{"compound": "rhombohedral Sb2Se2S", "space_group": "R-3m", "system": "electrons as charge carriers", "method": "r²SCAN + SOC", "remark": "The undoped crystal's own electrons and holes change the coefficient by 10 μV/K or more up to 10¹⁸ per cm³ at 300 K, up to 10¹⁹ at 600 K and up to 10¹⁹ at 900 K, and the second set's often at heavier doping and lower temperature too. Those values, of which some even have their sign reversed, hang on the gap, and on giving electrons and holes the same relaxation time. r2SCAN usually makes a gap too narrow. HSE06 gives these bands a gap of 0.18 eV", "highest power factor over relaxation time (300 K) [×10¹⁰ W/(m K² s)]": 2.4}
{"compound": "SrCu2Ag", "space_group": "R3m", "method": "DFT-r2SCAN", "states at the Fermi level [per eV per atom]": 0.36}
{"compound": "B6As", "space_group": "Cmcm", "method": "DFT-HSE06", "calculated least direct gap [eV]": 3.76, "observed": "B6As (R-3m): smallest direct gap 3.46 eV (film, room-temperature spectroscopic ellipsometry)"}
{"compound": "tetragonal BaSiP2", "space_group": "I-42d", "method": "DFT-HSE06", "calculated band gap [eV]": 1.52}
{"compound": "SmSF(001) (P4/nmm) covered by MgAl2O4(100) (Fd-3m)", "method": "r²SCAN+rVV10", "shortest distance across [Å]": 2.21}
{"compound": "rhombohedral BaMg(SeO4)2", "space_group": "R-3", "system": "valence-band holes", "method": "r²SCAN + SOC", "remark": "The holes are so heavy that they may hop rather than move in bands, which the calculation assumes", "Seebeck coefficient at 600 K (doping 1e+18 per cm³) [μV/K]": 845, "Seebeck coefficient at 600 K (doping 1e+19 per cm³) [μV/K]": 647, "Seebeck coefficient at 600 K (doping 1e+20 per cm³) [μV/K]": 449, "Seebeck coefficient at 600 K (doping 1e+21 per cm³) [μV/K]": 255}
{"compound": "hexagonal LiZnSb", "space_group": "P6_3mc", "system": "(10-10)-oriented surface", "method": "DFT-r2SCAN", "remark": "perhaps lowered by a distortion", "surface energy [J/m²]": 0.50}
{"compound": "CuBC4N4", "space_group": "P-43m", "method": "DFT-HSE06", "volume [Å³ per atom]": 16.1}
{"compound": "tetragonal Ti3Pd3Au2", "space_group": "P4/mmm", "method": "DFT-r2SCAN", "elastic constant (C11) [GPa]": 202, "elastic constant (C12) [GPa]": 183, "elastic constant (C13) [GPa]": 128, "elastic constant (C33) [GPa]": 269, "elastic constant (C44) [GPa]": 58.7, "elastic constant (C66) [GPa]": 104}
{"compound": "monoclinic SrHgRe2O8", "space_group": "C2/m", "method": "r²SCAN+rVV10", "mean Bader basin volume (Sr) [Å³]": 17.3, "mean Bader basin volume (Hg) [Å³]": 38.8, "mean Bader basin volume (Re) [Å³]": 12.4, "mean Bader basin volume (O) [Å³]": 20.0}
{"compound": "orthorhombic MnCoSi", "space_group": "Pnma", "method": "r²SCAN, from the Fermi surface", "mean plasma frequency [eV]": 3.00}
{"compound": "vacancy-ordered double perovskite Rb2PtCl6", "space_group": "Fm-3m", "system": "biaxially strained by -0.5% in the (001) plane", "method": "DFT-HSE06", "calculated band gap [eV]": 3.24}
{"compound": "triclinic C18H14OS2", "space_group": "P-1", "method": "DFT-HSE06", "calculated band gap [eV]": 3.22}
{"compound": "chalcopyrite LiGaTe2", "method": "r²SCAN+rVV10 and r²SCAN", "electron Frohlich coupling": 0.674, "electron polaron binding [meV]": 19, "electron polaron mass [m_e]": 0.71, "hole Frohlich coupling": 0.572, "hole polaron binding [meV]": 16, "hole polaron mass [m_e]": 0.44}
{"compound": "monoclinic Sr8ZnGa2", "space_group": "C2/m", "method": "DFT-r2SCAN", "calculated band gap [eV]": 0.00}
{"compound": "tetragonal LiBiSe2", "space_group": "P4_12_12", "system": "carriers: electrons", "method": "DFT-HSE06", "electron mass in HSE06, in the lightest direction [mₑ]": 0.11, "electron mass in HSE06, in the heaviest direction [mₑ]": 1.47, "density-of-states mass of the electrons in HSE06 [mₑ]": 0.86, "assured density-of-states mass of the electrons in HSE06 [mₑ]": 0.86, "complexity factor of the electrons in HSE06": 12.1, "assured complexity factor of the electrons in HSE06": 12.1}
{"compound": "hexagonal HfFeSn", "space_group": "P-62m", "method": "DFT-r2SCAN", "states at Fermi level with spin-orbit coupling [per eV per atom]": 0.36}
{"compound": "P-421m BaS3(100) on F-43m InP(111)B", "method": "r²SCAN+rVV10 with HSE06 band edges", "valence offset (film less substrate) [eV]": -0.246, "conduction offset (film less substrate) [eV]": 0.824}
{"compound": "Pa-3 PtP2(100) on I4/mmm SnF4(001)", "method": "r²SCAN+rVV10 with HSE06 band edges", "valence offset (film less substrate) [eV]": 4.77, "conduction offset (film less substrate) [eV]": 0.98}
{"compound": "triclinic C28H26Cl6N4Pt", "space_group": "P-1", "method": "DFT-HSE06", "calculated band gap [eV]": 3.21}
{"compound": "rhombohedral BiMg2RhO6", "space_group": "R3", "method": "DFT-r2SCAN", "field gradient Vzz (Bi) [×10²¹ V/m²]": 4.62, "field gradient's asymmetry (Bi)": 0.00, "quadrupole coupling size (Bi) [MHz]": 47.2, "highest NQR line (Bi) [MHz]": 7.87, "field gradient Vzz (Rh) [×10²¹ V/m²]": -1.95, "field gradient's asymmetry (Rh)": 0.00}
{"compound": "hexagonal La2O2S", "method": "B3LYP", "calculated band gap [eV]": 4.46}
{"compound": "CdBeS2", "space_group": "Pna21", "system": "(210) surface", "method": "DFT-PBEsol", "surface energy [J/m²]": 0.50}
{"compound": "trigonal LaAl4Si3", "space_group": "P-3m1", "method": "the learned potential PET-MAD, at its own relaxed structure and not DFT's", "volume in a learned potential, at its own relaxed structure [Å³ per atom]": 20.55, "formation energy in a learned potential, at its own relaxed structures [eV per atom]": -0.189, "energy above rivals in a learned potential, at its own relaxed structures [meV per atom]": 104}
{"compound": "La2CuScS5", "space_group": "Cmc21", "method": "DFT-r2SCAN", "mean Bader charge (La) [e]": 1.91, "mean Bader charge (Cu) [e]": 0.48, "mean Bader charge (Sc) [e]": 1.83, "mean Bader charge (S) [e]": -1.23}
{"compound": "RbKUF6", "space_group": "P-31c", "method": "r²SCAN+U", "other spins edge below the valence band top [eV]": 4.00, "other spins edge above the conduction band bottom [eV]": 0.63}
{"compound": "tetragonal Sc2MoO6", "space_group": "P4_2/mnm", "method": "DFT-r2SCAN", "rms displacement at 298 K (Sc, c) [Å]": 0.063, "rms displacement at 298 K (Sc, perpendicular to c) [Å]": 0.087, "rms displacement at 298 K (Mo, c) [Å]": 0.056, "rms displacement at 298 K (Mo, perpendicular to c) [Å]": 0.074, "rms displacement at 298 K (O, c) [Å]": 0.072, "rms displacement at 298 K (O, perpendicular to c) [Å]": 0.081}
{"compound": "rhombohedral Tl3Bi3PuS8", "space_group": "R-3m", "method": "r²SCAN+rVV10", "nearest neighbours (Pu–S) [Å]": 2.71, "nearest neighbours (Bi–S) [Å]": 2.82, "nearest neighbours (Tl–S) [Å]": 3.17}
{"compound": "tetragonal AgInGeS4", "space_group": "I-4", "method": "r²SCAN and r²SCAN+rVV10", "electronic permittivity": 5.75, "ionic permittivity": 3.11, "refractive index": 2.40, "birefringence": 0.001, "reflectance below the gap": 0.169, "electronic polarisability [Å³ per formula unit]": 24.8}
{"compound": "Ir2CdGa", "space_group": "Fm-3m", "method": "DFT (LDA)", "volume [Å³ per atom]": 14.7}
{"compound": "tetragonal Sr2AgZn4Sn3", "space_group": "P-4m2", "method": "DFT-r2SCAN", "mean interband ε2 from 800 to 2500 nm": 19}
{"compound": "triclinic SrCr2(P2O7)2", "space_group": "P-1", "system": "(001)-oriented surface, outermost layer half a plane of SrCr, subsurface O", "method": "r²SCAN+U", "empty surface states below conduction bottom [eV]": 1.27, "tensile surface stress averaged over directions [N/m]": 1.0}